First-principles data

Formula  Symmetry  Theory  Result  lab value
Bi3 Ca4  I4̄3d, No. 220  r²SCAN+rVV10  unscreened free-electron (Drude) plasma energy 1.91 eV; ħω of the lowest plasmon 12.61 eV; α_s (opaque sample) 65 %; visible light transmittance of a 10 nm film 45 %; ⟨ε_2^inter⟩ (800–2500 nm) 12  -
Pt1 Te2  Pnma, No. 62  r²SCAN+rVV10  unscreened free-electron (Drude) plasma energy 3.42 eV; smallest principal Drude plasma energy ħω_p 3.13 eV; ħω of the lowest plasmon 18.42 eV; localised surface plasmon Q factor (−ε_1/ε_2) for 633 nm light 0.06; α_s (opaque sample) 40 %; visible light transmittance of a 10 nm film 19 %  Pt1 Te2 (P-3m1): plasma energy = 3.43 eV (in the basal plane, 10 K, Drude-Lorentz fit to infrared conductivity)
Ir1 La3 Rh1  C2/m, No. 12  r2SCAN  unscreened free-electron (Drude) plasma energy 2.51 eV; smallest principal Drude plasma energy ħω_p 2.16 eV; ħω of the lowest plasmon 11.20 eV; α_s (opaque sample) 49 %; visible light transmittance of a 10 nm film 30 %; width of the energy range where the principal components of Re ε differ in sign 0.00 eV  -
Ge2 Mg3 Pt1 Y3  P6̄2m, No. 189  r2SCAN  unscreened free-electron (Drude) plasma energy 2.37 eV; smallest principal Drude plasma energy ħω_p 1.75 eV; ħω of the lowest plasmon 14.24 eV; α_s (opaque sample) 50 %; visible light transmittance of a 10 nm film 29 %; width of the energy range where the principal components of Re ε differ in sign 0.00 eV  -
Ca1 Pd2 Sr1  Fm3̄m, No. 225  r2SCAN  unscreened free-electron (Drude) plasma energy 3.96 eV; ħω of the lowest plasmon 9.53 eV; localised surface plasmon Q factor (−ε_1/ε_2) for 633 nm light 1.0; α_s (opaque sample) 37 %; visible light transmittance of a 10 nm film 43 %; ⟨ε_2^inter⟩ (800–2500 nm) 34  -
Ir3 P2 Y1  C2/m, No. 12  r2SCAN  unscreened free-electron (Drude) plasma energy 2.25 eV; smallest principal Drude plasma energy ħω_p 1.35 eV; ħω of the lowest plasmon 21.07 eV; α_s (opaque sample) 52 %; visible light transmittance of a 10 nm film 22 %; width of the energy range where the principal components of Re ε differ in sign 0.00 eV  -
N1 Pd1 Ti6  P1̄, No. 2  r2SCAN  unscreened free-electron (Drude) plasma energy 2.34 eV; smallest principal Drude plasma energy ħω_p 1.95 eV; ħω of the lowest plasmon 15.88 eV; localised surface plasmon Q factor (−ε_1/ε_2) for 633 nm light 0.07; α_s (opaque sample) 41 %; visible light transmittance of a 10 nm film 22 %  -
V₂ZnC MAX phase  -  r2SCAN  unscreened free-electron (Drude) plasma energy 2.27 eV; ħω of the lowest plasmon 14.57 eV; α_s (opaque sample) 44 %; visible light transmittance of a 10 nm film 20 %; width of the energy range where the principal components of Re ε differ in sign 0.00 eV; ⟨ε_2^inter⟩ (800–2500 nm) 42  -
Ta4NbMo3  Pmmm  r2SCAN  unscreened free-electron (Drude) plasma energy 6.92 eV; smallest principal Drude plasma energy ħω_p 6.27 eV; ħω of the lowest plasmon 14.64 eV; localised surface plasmon Q factor (−ε_1/ε_2) for 633 nm light 0.18; α_s (opaque sample) 33 %; visible light transmittance of a 10 nm film 26 %  -
SrAu9Zn2  I41/amd  r2SCAN  unscreened free-electron (Drude) plasma energy 4.63 eV; smallest principal Drude plasma energy ħω_p 4.38 eV; localised surface plasmon Q factor (−ε_1/ε_2) for 633 nm light 2.3; α_s (opaque sample) 22 %; visible light transmittance of a 10 nm film 45 %; width of the energy range where the principal components of Re ε differ in sign 0.00 eV  -
Al1 Ge1 Sr2  Amm2, No. 38  r2SCAN  unscreened free-electron (Drude) plasma energy 2.15 eV; smallest principal Drude plasma energy ħω_p 0.90 eV; ħω of the lowest plasmon 11.48 eV; onset of interband transitions 0.38 eV; α_s (opaque sample) 57 %; visible light transmittance of a 10 nm film 34 %  -
Ru1 Y3 Zn2  Cmmm, No. 65  r2SCAN  unscreened free-electron (Drude) plasma energy 3.51 eV; smallest principal Drude plasma energy ħω_p 3.23 eV; ħω of the lowest plasmon 12.84 eV; α_s (opaque sample) 44 %; visible light transmittance of a 10 nm film 32 %; width of the energy range where the principal components of Re ε differ in sign 0.00 eV  -
Cu1 Ta5  C2/m, No. 12  r2SCAN  unscreened free-electron (Drude) plasma energy 4.77 eV; smallest principal Drude plasma energy ħω_p 3.56 eV; ħω of the lowest plasmon 21.04 eV; localised surface plasmon Q factor (−ε_1/ε_2) for 633 nm light 0.31; α_s (opaque sample) 35 %; visible light transmittance of a 10 nm film 19 %  -
Ag2AuSb  I4/mmm  r2SCAN  unscreened free-electron (Drude) plasma energy 7.16 eV; smallest principal Drude plasma energy ħω_p 6.64 eV; ħω of the lowest plasmon 10.58 eV; localised surface plasmon Q factor (−ε_1/ε_2) for 633 nm light 1.1; α_s (opaque sample) 25 %; visible light transmittance of a 10 nm film 29 %  -
Ca1 Ir4 Sn6  I4̄2m, No. 121  r2SCAN  unscreened free-electron (Drude) plasma energy 2.96 eV; smallest principal Drude plasma energy ħω_p 1.74 eV; ħω of the lowest plasmon 16.25 eV; α_s (opaque sample) 56 %; visible light transmittance of a 10 nm film 24 %; width of the energy range where the principal components of Re ε differ in sign 0.28 eV  -
ZrNbPd  P4/nmm  r2SCAN  unscreened free-electron (Drude) plasma energy 4.17 eV; smallest principal Drude plasma energy ħω_p 3.96 eV; ħω of the lowest plasmon 10.38 eV; localised surface plasmon Q factor (−ε_1/ε_2) for 633 nm light 0.03; α_s (opaque sample) 40 %; visible light transmittance of a 10 nm film 21 %  -